DFT results

Zr2MnPd9 in P4/mmm | DFT-r2SCAN | K_0: 174 GPa
Cu5CoSc6O13 in Amm2 | r2SCAN+U | K_0: 156 GPa
DyMn6Sn6 in P6/mmm | DFT-r2SCAN | K_0: 65 GPa
La5Si in #65 | PET-OMat-S (machine-learned potential) | K_0: 36 GPa
AgSnSb in P3m1 | DFT-PBEsol | K_0: 67 GPa
tricobalt tetroxide in #227 | r2SCAN+U | K_0: 220 GPa [experimental value: bulk modulus 190 GPa]
Ba5Al5Si in P-6m2 | DFT-r2SCAN | K_0: 33 GPa
Cs2Rb2TeHI in Imm2 | rev-vdW-DF2 | K_0: 12 GPa
Cu3Ga in #194 | DFT-r2SCAN | K_0: 150 GPa
WMo2NiB3 in #63 | DFT-r2SCAN | K_0: 329 GPa
Ba2Sr5Bi3P2 in #139 | r2SCAN+rVV10 | K_0: 31 GPa
CuAl2-type iron digermanide | DFT-r2SCAN | K_0: 117 GPa